Q: What does hybrid DFT (HSE06) give for the lithium copper fluoride Li2CuF4 [P4122, tetragonal]?
A: The calculated min. direct gap is 5.05 eV.

Task: estimate the r²SCAN+U result for the barium cobalt ruthenium oxide Ba2CoRuO6 [C2/m, monoclinic].
Answer: calculated min. direct gap 0.89 eV

Q: What does hybrid DFT (HSE06) give for sodium iodate [P63, hexagonal]?
A: The calculated min. direct gap is 5.63 eV, the calculated Eg (with SOC) is 5.41 eV and the calculated smallest same-k valence-to-conduction gap with SOC is 5.46 eV.

Q: What does DFT (r2SCAN) give for Rb2NaSnOF5 [I4mm]?
A: The calculated min. direct gap is 3.51 eV and the calculated Eg (with SOC) is 3.50 eV.

Q: What does hybrid DFT (HSE06) give for dmitryivanovite (monocalcium aluminate)?
A: The calculated min. direct gap is 6.30 eV.

Task: estimate the hybrid DFT (HSE06) result for AgSe2Br6 [P-1, triclinic].
Answer: calculated min. direct gap 0.89 eV

Q: What does hybrid DFT (HSE06) give for TlNp(SO4)2 [C2/m]?
A: The calculated min. direct gap is 3.88 eV.

Q: What does hybrid DFT (HSE06) give for zircon-type cerium(IV) silicate?
A: The calculated min. direct gap is 3.23 eV.

Q: What does hybrid DFT (HSE06) give for the radium lead selenide Ra2PbSe3 [Immm, orthorhombic]?
A: The calculated min. direct gap is 2.51 eV, the calculated Eg (with SOC) is 2.14 eV and the calculated smallest same-k valence-to-conduction gap with SOC is 2.16 eV.

Task: estimate the hybrid DFT (HSE06) result for MnFeTi(PO4)3 [R3c, rhombohedral].
Answer: calculated min. direct gap 3.67 eV

Task: estimate the hybrid DFT (HSE06) result for PbFCl-type terbium oxychloride (remark: 4f levels left out).
Answer: calculated min. direct gap 6.42 eV

Q: What does hybrid DFT (HSE06) give for Sm2SeO6 [P21/c, monoclinic] (remark: 4f levels left out)?
A: The calculated min. direct gap is 5.03 eV.

Q: What does hybrid DFT (HSE06) give for GaOF [Cmmm, orthorhombic]?
A: The calculated min. direct gap is 4.59 eV, the D_calc is 5.47 g/cm3 and the ΔE vs. competing phases is 63 meV atom⁻¹.

Q: What does hybrid DFT (HSE06) give for the magnesium hafnium zirconium nitride Mg3Hf2ZrN6 [C2/m, monoclinic]?
A: The calculated min. direct gap is 2.73 eV, the calculated Eg (with SOC) is 2.09 eV and the calculated smallest same-k valence-to-conduction gap with SOC is 2.74 eV.

Task: estimate the HSE06+D3 result for Y2TeS2 [Immm, orthorhombic].
Answer: calculated min. direct gap 2.79 eV, calculated Eg (with SOC) 2.36 eV, D_calc 4.27 g/cm3 and ΔE vs. competing phases 80 meV atom⁻¹

Q: What does hybrid DFT (HSE06) give for ZrSi2O6 [P-31m, trigonal]?
A: The calculated min. direct gap is 5.67 eV.

Q: What does hybrid DFT (HSE06) give for Ni2Mn3Sb(PO4)6 [P1]?
A: The calculated min. direct gap is 2.70 eV and the calculated Eg (with SOC) is 2.64 eV.

Task: estimate the hybrid DFT (HSE06) result for CsAsOF2 [P212121, orthorhombic].
Answer: calculated min. direct gap 5.52 eV

Task: estimate the r²SCAN+rVV10 result for C10H20F2N2O2Si2 [P21/c, monoclinic].
Answer: calculated min. direct gap 5.22 eV

Q: What does hybrid DFT (HSE06) give for LiGa(CO3)2·10H2O [P-1, triclinic]?
A: The calculated min. direct gap is 6.68 eV.

Q: What does DFT (r2SCAN) give for La6Sb4O12Te3 [Fd-3m]?
A: The calculated min. direct gap is 0.82 eV and the calculated Eg (with SOC) is 0.79 eV.

Task: estimate the hybrid DFT (HSE06) result for K2NpS4 [I4/mmm].
Answer: calculated min. direct gap 1.04 eV

In the lab, In0.25Ga0.75N (alloy, wurtzite, P63mc) shows a band gap of 2.71 eV (film, spectroscopic ellipsometry).
Q: What does hybrid DFT (HSE06) give for the indium gallium nitride InGa3N4 [I-42m, tetragonal]?
A: The calculated min. direct gap is 2.17 eV and the D_calc is 6.42 g/cm3.

Q: What does hybrid DFT (HSE06) give for C10H12N2O2 [P21, monoclinic]?
A: The calculated min. direct gap is 3.09 eV and the calculated Eg (with SOC) is 3.07 eV.

Q: What does hybrid DFT (HSE06) give for the potassium calcium hydride KCaH3 [Pnma, orthorhombic]?
A: The calculated min. direct gap is 4.52 eV and the calculated Eg (with SOC) is 4.52 eV.

Q: What does hybrid DFT (HSE06) give for Ra3GaN3 [Cmcm]?
A: The calculated min. direct gap is 1.00 eV and the calculated Eg (with SOC) is 0.91 eV.

Task: estimate the hybrid DFT (HSE06) result for SmErIn2Se4 [P2/m] (remark: 4f levels left out).
Answer: calculated min. direct gap 1.14 eV

Task: estimate the hybrid DFT (HSE06) result for the silver tungsten chloride Ag3WCl8 [C222, orthorhombic].
Answer: calculated min. direct gap 1.19 eV

Task: estimate the hybrid DFT (HSE06) result for EuSnSbO6 [P312].
Answer: calculated min. direct gap 3.34 eV

Experimentally, BaTa2O6 (hexagonal, P6/mmm) has a density of 7.65 g/cm³ (experimental density). Experimentally, BaTa2O6 (orthorhombic) has a band gap of 4.1 eV. Experimentally, BaTa2O6 (tetragonal, P4/mbm) has a band gap of 3.8 eV.
Q: What does HSEsol give for barium metatantalate [P-31m, trigonal]?
A: The calculated min. direct gap is 6.12 eV, the calculated Eg (with SOC) is 5.90 eV, the D_calc is 7.19 g/cm3 and the ΔE vs. competing phases is 12 meV atom⁻¹.

Task: estimate the hybrid DFT (HSE06) result for the strontium platinum phosphide SrPt4P6 [C2/c, monoclinic].
Answer: calculated min. direct gap 0.96 eV, calculated Eg (with SOC) 0.84 eV and calculated smallest same-k valence-to-conduction gap with SOC 0.99 eV

In experiments on CaTiO3 (orthorhombic perovskite, Pnma), the smallest direct gap is 3.5 eV (Gamma-Gamma, approximate) and the band gap is 3.5 eV.
Task: estimate the hybrid DFT (HSE06) result for calcium titanate [R-3c, rhombohedral].
Answer: calculated min. direct gap 3.89 eV and calculated Eg (with SOC) 3.88 eV